Computed values

CaCeCuS4 [P21/m] | r2SCAN meta-GGA | E above hull: 67 meV atom⁻¹ | atomisation energy per atom: 4.72 eV/atom | density of states at the Fermi energy: 0.38 per eV per atom | Sommerfeld parameter γ from the bare DOS at EF: 6.30 mJ/(mol K²) | crystal density: 4.30 g cm⁻³
CoPtCu(110) [P4mm], 3.8 Å thick | PBEsol+DMFT | electronic specific heat coefficient: 62.07 mJ/(mol K²)
corundum-type Mg4Ta2O9 [P-3c1] | r2SCAN, quasi-harmonic to first order, at constant pressure, with the electrons' part, if any | Cp(300 K) from r2SCAN: 280 J/(mol K)
PbTaS2 [P63/mmc] | r2SCAN meta-GGA | E above hull: 0.0 meV atom⁻¹ | atomisation energy per atom: 5.18 eV/atom | density of states at the Fermi energy: 0.30 per eV per atom | Sommerfeld parameter γ from the bare DOS at EF: 2.88 mJ/(mol K²) | crystal density: 8.56 g cm⁻³ | DFT+SOC formation energy: -0.996 eV/atom; vs lab value: Sommerfeld coefficient = 6.08 mJ/(mol K²) (on a single crystal)
Sr6Bi2ON [Fm-3m] | r2SCAN+rVV10 | E above hull: 34 meV atom⁻¹ | atomisation energy per atom: 3.87 eV/atom | density of states at the Fermi energy: 0.23 per eV per atom | Sommerfeld parameter γ from the bare DOS at EF: 5.4 mJ/(mol K²) | crystal density: 5.86 g cm⁻³ | DFT+SOC formation energy: -1.416 eV/atom
MgLaCo2P2 [P-3m1] | PBEsol+DMFT | electronic specific heat coefficient: 10.158 mJ/(mol K²)
hcp aluminum [P63/mmc] | r2SCAN meta-GGA | superconducting energy gap: 0.12 meV | λL: 19 nm | coherence length: 1900 nm | phonon-enhanced Sommerfeld coefficient: 1.3 mJ/(K² mol of formula units) | N(EF) for both spins: 0.39 per eV per atom | plasma frequency: 12.7 eV; vs lab value: Al (Fm-3m): plasma energy = 15.1 eV (Drude plasma energy); Al (phase not stated): Sommerfeld coefficient = 1.35 mJ/(mol K²) (low temperature, low-temperature heat capacity)
TiWIr6 [P-6m2] | r2SCAN meta-GGA | E above hull: 0.0 meV atom⁻¹ | atomisation energy per atom: 7.52 eV/atom | density of states at the Fermi energy: 0.36 per eV per atom | Sommerfeld parameter γ from the bare DOS at EF: 6.80 mJ/(mol K²) | crystal density: 20.03 g cm⁻³ | DFT+SOC formation energy: -0.592 eV/atom
CaLuNi2As2 [P-3m1] | PBEsol+DMFT | electronic specific heat coefficient: 4.974 mJ/(mol K²)
Ba2Au4AlSi3 [P-4m2] | r2SCAN meta-GGA | E above hull: 66 meV atom⁻¹ | atomisation energy per atom: 4.06 eV/atom | density of states at the Fermi energy: 0.38 per eV per atom | Sommerfeld parameter γ from the bare DOS at EF: 9.0 mJ/(mol K²) | crystal density: 9.06 g cm⁻³ | DFT+SOC formation energy: -0.549 eV/atom
Cu3ZnCr8Se16 [R3m] | r2SCAN meta-GGA | entropy of lattice vibrations at 50 K: 81 J/(mol K) | entropy of lattice vibrations at 100 K: 294 J/(mol K) | entropy of lattice vibrations at 200 K: 661 J/(mol K) | entropy of lattice vibrations at 298 K: 916 J/(mol K) | entropy of lattice vibrations at 600 K: 1386 J/(mol K) | entropy of lattice vibrations at 1000 K: 1739 J/(mol K)
HfPtVS6 [P312] | PBEsol+DMFT | electronic specific heat coefficient: 56.745 mJ/(mol K²)
Sc5AgIn6 [Immm] | r2SCAN meta-GGA | E above hull: 42 meV atom⁻¹ | atomisation energy per atom: 3.57 eV/atom | density of states at the Fermi energy: 0.52 per eV per atom | Sommerfeld parameter γ from the bare DOS at EF: 14.8 mJ/(mol K²) | crystal density: 6.43 g cm⁻³
TbAsSe [Pnma] | r2SCAN meta-GGA | Cv(50 K): 26.4 J/(mol K) | Cv(100 K): 54.3 J/(mol K) | Cv(200 K): 68.7 J/(mol K) | Cv(298 K): 72.0 J/(mol K) | Cv(600 K): 74.1 J/(mol K) | Cv(1000 K): 74.7 J/(mol K)
orthorhombic silver rhodanide (AgSCN) | r2SCAN meta-GGA | entropy of lattice vibrations at 50 K: 28.8 J/(mol K) | entropy of lattice vibrations at 100 K: 58.8 J/(mol K) | entropy of lattice vibrations at 200 K: 102.0 J/(mol K) | entropy of lattice vibrations at 298 K: 132.0 J/(mol K) | entropy of lattice vibrations at 600 K: 190.8 J/(mol K) | entropy of lattice vibrations at 1000 K: 237.2 J/(mol K); vs lab value: AgSCN (C2/c): standard entropy = 131 J/(mol K) (298 K)
Zn(H2PO2)2 [Pmma] | r2SCAN+rVV10 | entropy of lattice vibrations at 50 K: 16 J/(mol K) | entropy of lattice vibrations at 100 K: 53 J/(mol K) | entropy of lattice vibrations at 200 K: 120 J/(mol K) | entropy of lattice vibrations at 298 K: 172 J/(mol K) | entropy of lattice vibrations at 600 K: 294 J/(mol K) | entropy of lattice vibrations at 1000 K: 406 J/(mol K)
BaNiTeO6 [P312] | r2SCAN+U | entropy of lattice vibrations at 50 K: 15.3 J/(mol K) | entropy of lattice vibrations at 100 K: 46.8 J/(mol K) | entropy of lattice vibrations at 200 K: 111.6 J/(mol K) | entropy of lattice vibrations at 298 K: 169.2 J/(mol K) | entropy of lattice vibrations at 600 K: 299.7 J/(mol K) | entropy of lattice vibrations at 1000 K: 408.6 J/(mol K)
CuInSnS4 thiospinel [Imma] | r2SCAN meta-GGA | entropy of lattice vibrations at 50 K: 23.1 J/(mol K) | entropy of lattice vibrations at 100 K: 70.7 J/(mol K) | entropy of lattice vibrations at 200 K: 155.4 J/(mol K) | entropy of lattice vibrations at 298 K: 217.0 J/(mol K) | entropy of lattice vibrations at 600 K: 333.2 J/(mol K) | entropy of lattice vibrations at 1000 K: 420.7 J/(mol K)
Rh3Ir4 [I4/mmm] | r2SCAN meta-GGA | E above hull: 9 meV atom⁻¹ | atomisation energy per atom: 6.42 eV/atom | density of states at the Fermi energy: 0.93 per eV per atom | Sommerfeld parameter γ from the bare DOS at EF: 15.26 mJ/(mol K²) | crystal density: 18.26 g cm⁻³ | DFT+SOC formation energy: -0.025 eV/atom
Ti4Pd15Au [P4/mmm] | r2SCAN meta-GGA | E above hull: 0.0 meV atom⁻¹ | atomisation energy per atom: 4.75 eV/atom | density of states at the Fermi energy: 0.28 per eV per atom | Sommerfeld parameter γ from the bare DOS at EF: 13.2 mJ/(mol K²) | crystal density: 11.03 g cm⁻³ | DFT+SOC formation energy: -0.566 eV/atom
CuAu-I GaAlAs2 | r2SCAN meta-GGA | Cv(50 K): 23.2 J/(mol K) | Cv(100 K): 52.0 J/(mol K) | Cv(200 K): 80.8 J/(mol K) | Cv(298 K): 90.0 J/(mol K) | Cv(600 K): 97.2 J/(mol K) | Cv(1000 K): 98.8 J/(mol K)
YSi3 [I4/mmm] | r2SCAN meta-GGA | E above hull: 161 meV atom⁻¹ | atomisation energy per atom: 4.85 eV/atom | density of states at the Fermi energy: 0.34 per eV per atom | Sommerfeld parameter γ from the bare DOS at EF: 3.16 mJ/(mol K²) | crystal density: 4.07 g cm⁻³
Sc2NSe [R-3m] | r2SCAN meta-GGA | E above hull: 103 meV atom⁻¹ | atomisation energy per atom: 5.75 eV/atom | density of states at the Fermi energy: 0.42 per eV per atom | Sommerfeld parameter γ from the bare DOS at EF: 4.00 mJ/(mol K²) | crystal density: 4.93 g cm⁻³
Zr3Cu2Zn [P4/mmm] | r2SCAN meta-GGA | E above hull: 43 meV atom⁻¹ | atomisation energy per atom: 4.56 eV/atom | density of states at the Fermi energy: 0.70 per eV per atom | Sommerfeld parameter γ from the bare DOS at EF: 9.84 mJ/(mol K²) | crystal density: 7.30 g cm⁻³
V3S4Se2 [P3m1], on the lattice of Sn3S4Se2 | PBEsol+DMFT | electronic specific heat coefficient: 197.46 mJ/(mol K²)
amorphous Si13.8B12.3Al11.2O62.8 | r2SCAN+rVV10 (remark: a learned potential made the glass) | vibrational entropy at room temperature: 1.67 k_B per atom | energy of zero-point motion: 108 meV atom⁻¹
Be2Ge2AsP3 [C2] | r2SCAN meta-GGA | entropy of lattice vibrations at 50 K: 9.6 J/(mol K) | entropy of lattice vibrations at 100 K: 40.8 J/(mol K) | entropy of lattice vibrations at 200 K: 108.8 J/(mol K) | entropy of lattice vibrations at 298 K: 167.2 J/(mol K) | entropy of lattice vibrations at 600 K: 290.4 J/(mol K) | entropy of lattice vibrations at 1000 K: 388.8 J/(mol K)
NiSe2 [P-3m1] | r2SCAN+rVV10 | E above hull: 5 meV atom⁻¹ | atomisation energy per atom: 3.78 eV/atom | density of states at the Fermi energy: 0.43 per eV per atom | Sommerfeld parameter γ from the bare DOS at EF: 3.06 mJ/(mol K²) | crystal density: 6.64 g cm⁻³; vs lab value: NiSe2 (Pa-3): Sommerfeld coefficient = 8.49 mJ/(mol K²) (by heat capacity), density = 6.7948 g/cm³ (300 K)
CoNi4Zn5 [P4/mmm] | r2SCAN meta-GGA | E above hull: 20 meV atom⁻¹ | atomisation energy per atom: 3.27 eV/atom | density of states at the Fermi energy: 0.31 per eV per atom | Sommerfeld parameter γ from the bare DOS at EF: 7.3 mJ/(mol K²) | crystal density: 8.82 g cm⁻³
MgPdSn [P-62m] | r2SCAN meta-GGA | E above hull: 31 meV atom⁻¹ | atomisation energy per atom: 3.54 eV/atom | density of states at the Fermi energy: 0.28 per eV per atom | Sommerfeld parameter γ from the bare DOS at EF: 2.01 mJ/(mol K²) | crystal density: 7.31 g cm⁻³ | DFT+SOC formation energy: -0.516 eV/atom
Y2SiTe [R-3m] | r2SCAN+rVV10 | E above hull: 17 meV atom⁻¹ | atomisation energy per atom: 5.31 eV/atom | density of states at the Fermi energy: 0.12 per eV per atom | Sommerfeld parameter γ from the bare DOS at EF: 1.12 mJ/(mol K²) | crystal density: 5.08 g cm⁻³ | DFT+SOC formation energy: -1.306 eV/atom
KNaSi2O5 [P21/c] | r2SCAN meta-GGA | entropy of lattice vibrations at 50 K: 12.6 J/(mol K) | entropy of lattice vibrations at 100 K: 46.8 J/(mol K) | entropy of lattice vibrations at 200 K: 115.2 J/(mol K) | entropy of lattice vibrations at 298 K: 171.0 J/(mol K) | entropy of lattice vibrations at 600 K: 295.2 J/(mol K) | entropy of lattice vibrations at 1000 K: 400.5 J/(mol K)